First-principles data

Q: What does SOGGA give for Cu₃BiS₄ in No. 215?
A: The K_0 is 82 GPa.

Task: estimate the r2SCANh result for C₂P₄O₄Se₃ in No. 15.
Answer: calculated energy band gap 1.40 eV

Q: What does r²SCAN give for Na₃TeF in No. 221 (+1.2% uniaxial strain along [111])?
A: The lattice constant a is 4.679 Å, the volumetric mass density is 3.496 g cm⁻³, the mean nearest-neighbour distance is 2.530 Å, the shortest F nearest-neighbour distance is 2.339 Å, the first-shell F bond distance (max.) is 2.339 Å and the mean lateral strain ε_lat is -0.250 %.
When unstrained Na3TeF (Pm-3m) is measured, a = 4.703 Å (powder, X-ray diffraction).

Task: estimate the PBEsol result for Zr4CN3 in Amm2.
Answer: V/N 12.3 Å³/atom

Q: What does r²SCAN give for Zr₃Ta₄C₇ in No. 160?
A: The lattice constant a is 3.225 Å, the c-axis lattice parameter is 55.48 Å, the volumetric mass density is 10.78 g cm⁻³, the mean nearest-neighbour distance is 2.265 Å, the shortest C nearest-neighbour distance is 2.238 Å and the first-shell C bond distance (max.) is 2.347 Å.

Task: estimate the r²SCAN result for CaCu5-type YbNi₅.
Answer: average Bader volume per Yb atom 14.3 Å³ and average Bader volume per Ni atom 12.9 Å³

Q: What does r²SCAN give for Sc₂ZnGa₂ in No. 12?
A: The mean Bader effective charge Q_B of Sc is 1.49 e, the mean Bader effective charge Q_B of Zn is -0.60 e and the mean Bader effective charge Q_B of Ga is -1.19 e.

Q: What does r²SCAN give for KBrO₃ in No. 160 (remark: without LO-TO splitting)?
A: The highest optical phonon frequency at Γ is 800 1/cm.

Q: What does PBE0 give for C on O's site next to Si on Al's site in alpha-Al2O3 in R-3c (remark: the host may rearrange around C_O–Si_Al(+7); C_O–Si_Al(+7) may not be converged; C_O(+6) may not be converged)?
A: The binding energy E_b for (C_O–Si_Al)[+7] from C_O[+6] + Si_Al[+1] (positive means attraction) is -2.01 eV.

Q: What does r²SCAN give for TiNb₅Ir₂ in No. 115?
A: The plasma energy ħω_p is 4.2 eV, the ⟨v_F²⟩^(1/2) is 0.45 ×10⁶ m/s, the density of states at the Fermi level for both spins is 0.54 per eV per atom, the dimensionless electron–phonon coupling (EPC) strength λ is 0.36, the transport EPC parameter is 0.38 and the λ_tr-weighted median phonon energy is 20 meV.

Q: What does r2SCAN+U give for SrV₂SbO₈ in No. 12?
A: The average Bader volume per Sr atom is 18.1 Å³, the average Bader volume per V atom is 7.8 Å³, the average Bader volume per Sb atom is 10.2 Å³ and the average Bader volume per O atom is 16.8 Å³.

Q: What does r²SCAN give for SrTaNbIr₂ in No. 119?
A: The second-order elastic constant C11 is 248 GPa, the second-order elastic constant C12 is 119 GPa, the second-order elastic constant C13 is 97.8 GPa, the second-order elastic constant C33 is 177 GPa, the second-order elastic constant C44 is 51.2 GPa and the second-order elastic constant C66 is 74.8 GPa.

Q: What does r²SCAN give for Hf₄Sn₂CN in No. 164?
A: The electric field gradient (EFG) V_zz at tin nuclei is -25.3 ×10²¹ V/m², the Sn-site field-gradient asymmetry parameter is 0.00, the electric field gradient (EFG) V_zz at carbon nuclei is 0.23 ×10²¹ V/m², the C-site field-gradient asymmetry parameter is 0.00, the electric field gradient (EFG) V_zz at nitrogen nuclei is -0.36 ×10²¹ V/m² and the N-site field-gradient asymmetry parameter is 0.00.

Q: What does r2SCAN+rVV10 give for HfS₂(0001) on a BaSnF₆(112̄0) substrate?
A: The work of separation W_sep is 0.22 J/m², the minimum interfacial distance is 2.94 Å and the interfacial dipole energy is -0.19 eV.

Q: What does r²SCAN give for Hf₂NiGeSi in No. 12?
A: The second-order elastic constant C46 is 8.9 GPa.

Q: What does HSE06 give for IrCo in No. 187?
A: The electronic density of states near the Fermi level (within about 0.2 eV) is 0.491 states/eV per atom, the spin polarization around the Fermi energy is -44.65 % and the highest spin moment of any atom is 2.282 Bohr magnetons.